DFT results

Crystal, Symmetry, Case, expt., Method, Remark, Computed energy band gap [eV]
IrRhNb2, P4/mmm, -, -, r²SCAN, -, 0.00
Ag3PdLa3, Imm2, -, -, r²SCAN, -, 0.00
Rh3Ba5, P6_3/mcm, -, -, r²SCAN, -, 0.00
LuLa3Se6, Pnnm, geometry optimized at the r²SCAN+rVV10 level, "band gap = 1.26 eV (powder, diffuse reflectance)", "G0W0 from r2SCAN, plus r2SCAN's shift by spin-orbit coupling", -, 1.32
TaTi3Se6Te2, P2/m, using the Hf3TaSe6Te2 cell parameters, -, rVV10, -, 0.00
Rb4HfO4, I-42m, -, -, GW (G0W0 from r2SCAN), -, 4.07
sodium thioarsenate, Pmn2_1, using the Ag3AsS4 cell parameters, -, r2SCANh+SOC, -, 2.89
Mg2Pt4B, Cmmm, at 12 GPa, -, HSE06, -, 0.00
LiTlC2O6, R-3, -, -, r²SCAN, -, 2.33
CdCaO2, P4/mmm, -, "Cd0.5Ca0.5O (alloy, Fm-3m): optical gap = 2.83 eV", HSE06, -, 1.83
Hg3CrSe2F6, P-3m1, -, -, HSE06, -, 2.97
2H-SnS2, P-3m1, "+1.6% uniaxial strain along [11-20], other dimensions held", "unstrained SnS2 (hexagonal, P-3m1): band gap = 2.22 eV (300 K)", HSE06+D3(BJ), -, 2.20
Mg4ScY5, P4/mmm, -, -, r²SCAN, -, 0.00
CuPtLa2Mg4, Amm2, -, -, r2SCAN+SOC, -, 0.00
TbP5O14, P2_1/c, -, -, HSE06, 4f levels left out, 7.53
CuAg2AsO4, P1, -, -, HSE06, -, 1.13